Simulation summary

## CsBi2Br7 (space group P-1, #2)
HSE06 results
electronic permittivity: 4.22
refractive index: 2.06
birefringence: 0.071
reflectance below the gap: 0.119
electronic polarisability: 44.3 Å³ per formula unit

## K2AgAuS2 (space group C2/m, #12)
r²SCANh results
electronic permittivity: 3.44
lowest optical vibration at Γ: 51 cm⁻¹
highest vibration at Γ, with the longitudinal shift: 355 cm⁻¹

## CaV3O7 (space group Pnma, #62)
PBEsol+U results
electronic permittivity: 3.99
ionic permittivity: 4.06
refractive index: 2.00
birefringence: 0.110
reflectance below the gap: 0.111
electronic polarisability: 17.1 Å³ per formula unit

## K2P2S6 (space group Immm, #71)
r²SCAN and r²SCAN+rVV10 results
electronic permittivity: 4.04
ionic permittivity: 3.17
refractive index: 2.01
birefringence: 0.231
reflectance below the gap: 0.113
electronic polarisability: 30.2 Å³ per formula unit

## Cs2NaAu3(CN)6 (space group P6_3/mmc, #194)
r2SCAN results
electronic permittivity: 3.07
ionic permittivity: 2.25
refractive index: 1.75
birefringence: 0.083
reflectance below the gap: 0.075
electronic polarisability: 37.8 Å³ per formula unit

## thorium tellurite (space group P2_1/c, #14)
r2SCAN results
electronic permittivity: 4.10
ionic permittivity: 8.63
refractive index: 2.03
birefringence: 0.080
reflectance below the gap: 0.115
electronic polarisability: 17.8 Å³ per formula unit

## Mg3ZnO4 (space group Pmmm, #47)
r2SCAN results
electronic permittivity: 3.38
ionic permittivity: 8.97
refractive index: 1.84
birefringence: 0.022
reflectance below the gap: 0.087
electronic polarisability: 7.94 Å³ per formula unit

## SbN2F5 (space group Immm, #71)
r²SCAN and r²SCAN+rVV10 results
electronic permittivity: 1.94
ionic permittivity: 2.02
refractive index: 1.39
birefringence: 0.044
reflectance below the gap: 0.027
electronic polarisability: 7.39 Å³ per formula unit

## zirconium titanate (space group P2/c, #13)
HSE06 results
electronic permittivity: 5.19
refractive index: 2.28
birefringence: 0.147
reflectance below the gap: 0.152
electronic polarisability: 8.85 Å³ per formula unit
measured: ZrTiO4 (Pbcn): refractive index = 2.2 (film, at 500 nm)

## half-Heusler ScRhTe
HSE06 results
electronic permittivity: 13.6
refractive index: 3.68
birefringence: 0.000
reflectance below the gap: 0.328
electronic polarisability: 11.9 Å³ per formula unit

## CaBi2F12 (space group P-1, #2)
r²SCAN and r²SCAN+rVV10 results
electronic permittivity: 2.34
ionic permittivity: 3.58
refractive index: 1.53
birefringence: 0.015
reflectance below the gap: 0.044
electronic polarisability: 16.3 Å³ per formula unit

## 1T-PtS2 (space group P-3m1)
HSE06 results
electronic permittivity: 12.9
refractive index: 3.59
birefringence: 1.142
reflectance below the gap: 0.319
electronic polarisability: 10.7 Å³ per formula unit

## Yb4Mg3H14 (space group P-62m)
HSE06 results
electronic permittivity: 5.10
refractive index: 2.26
birefringence: 0.051
reflectance below the gap: 0.149
electronic polarisability: 30.0 Å³ per formula unit

## Sn(SeO3)2 (space group P21/c)
HSE06 results
electronic permittivity: 3.21
refractive index: 1.79
birefringence: 0.132
reflectance below the gap: 0.081
electronic polarisability: 13.7 Å³ per formula unit

## orthorhombic-I zirconium dioxide
HSE06 results
electronic permittivity: 4.54
refractive index: 2.13
birefringence: 0.069
reflectance below the gap: 0.131
electronic polarisability: 4.58 Å³ per formula unit
measured: ZrO2 (baddeleyite, P21/c): size of the birefringence = 0.07 (single crystal, at 589 nm); ZrO2 (phase not stated): electronic permittivity = 4.8 (refractive index squared), refractive index = 2.19 (average index)

## Ag2InAsS4 (space group P1, #1)
r2SCAN results
electronic permittivity: 9.54
ionic permittivity: 8.80
refractive index: 3.09
birefringence: 0.181
reflectance below the gap: 0.261
electronic polarisability: 29.7 Å³ per formula unit

## potassium thiogallate (space group C2/c, #15)
r2SCAN results
electronic permittivity: 4.00
ionic permittivity: 8.61
refractive index: 2.00
birefringence: 0.100
reflectance below the gap: 0.111
electronic polarisability: 11.9 Å³ per formula unit

## vaterite CaCO3 (space group C2/c)
r2SCAN results
remark: has imaginary modes
electronic permittivity: 2.60
refractive index: 1.61
birefringence: 0.116
reflectance below the gap: 0.055
electronic polarisability: 5.20 Å³ per formula unit
highest polar longitudinal frequency: 1572 cm-1
measured: CaCO3 (R-3c): electronic permittivity = 2.63 (in the basal plane, infrared reflectance), size of the birefringence = 0.172 (chalk pigment); CaCO3 (calcite): refractive index = 1.658 (at 589 nm, one index of a birefringent crystal)

## CaBi4O9 (space group P2/c, #13)
r2SCAN results
electronic permittivity: 5.87
ionic permittivity: 19.6
refractive index: 2.42
birefringence: 0.111
reflectance below the gap: 0.173
electronic polarisability: 30.4 Å³ per formula unit

## Rb4MnBr6 (space group R-3c, #167)
HSE06 results
electronic permittivity: 2.76
refractive index: 1.66
birefringence: 0.002
reflectance below the gap: 0.062
electronic polarisability: 34.0 Å³ per formula unit

## Y2ScVO6 (space group R3, #146)
r²SCAN+U and HSE06 results
electronic permittivity: 4.19
ionic permittivity: 14.9
refractive index: 2.05
birefringence: 0.063
reflectance below the gap: 0.118
electronic polarisability: 15.1 Å³ per formula unit

## Al17O21N3 (space group P1, #1)
r²SCANh results
electronic permittivity: 3.11
lowest optical vibration at Γ: 174 cm⁻¹
highest vibration at Γ, with the longitudinal shift: 997 cm⁻¹

## CoSbS (space group Pbca)
r2SCAN results
electronic permittivity: 21.9
ionic permittivity: 5.03
refractive index: 4.67
birefringence: 0.463
reflectance below the gap: 0.419
electronic polarisability: 10.5 Å³ per formula unit

## BiTaO4 (space group Pnna)
PBE0 results
electronic permittivity: 4.92

## PtGeSe3 (space group C2/m)
HSE06 results
electronic permittivity: 7.84
refractive index: 2.80
birefringence: 0.576
reflectance below the gap: 0.224
electronic polarisability: 20.5 Å³ per formula unit

## BaAsO3 (space group P1, #1)
HSE06 results
electronic permittivity: 2.97
refractive index: 1.72
birefringence: 0.060
reflectance below the gap: 0.070
electronic polarisability: 8.74 Å³ per formula unit

## BaMo2O2(P2O7)2 (space group P2_1/c, #14)
r²SCAN+U and HSE06 results
electronic permittivity: 2.99
ionic permittivity: 7.02
refractive index: 1.73
birefringence: 0.059
reflectance below the gap: 0.072
electronic polarisability: 29.3 Å³ per formula unit

## Y2VO4(AsO4) (space group I-4m2, #119)
HSE06 results
electronic permittivity: 3.49
refractive index: 1.87
birefringence: 0.152
reflectance below the gap: 0.091
electronic polarisability: 17.1 Å³ per formula unit

## LiNd2HO3 (space group Immm, #71)
r2SCAN results
electronic permittivity: 4.94
ionic permittivity: 19.6
refractive index: 2.22
birefringence: 0.121
reflectance below the gap: 0.144
electronic polarisability: 11.0 Å³ per formula unit

## NaSr4B3N6 (space group Im-3m)
r2SCAN results
electronic permittivity: 3.81
ionic permittivity: 8.27
refractive index: 1.95
birefringence: 0.000
reflectance below the gap: 0.104
electronic polarisability: 24.7 Å³ per formula unit

## CuAsF5 (space group C2/c)
HSE06 results
electronic permittivity: 2.50
refractive index: 1.58
birefringence: 0.178
reflectance below the gap: 0.051
electronic polarisability: 7.25 Å³ per formula unit

## Li4Ba3As4 (space group Immm)
r2SCAN results
electronic permittivity: 8.62
ionic permittivity: 10.7
refractive index: 2.94
birefringence: 0.077
reflectance below the gap: 0.242
electronic polarisability: 45.9 Å³ per formula unit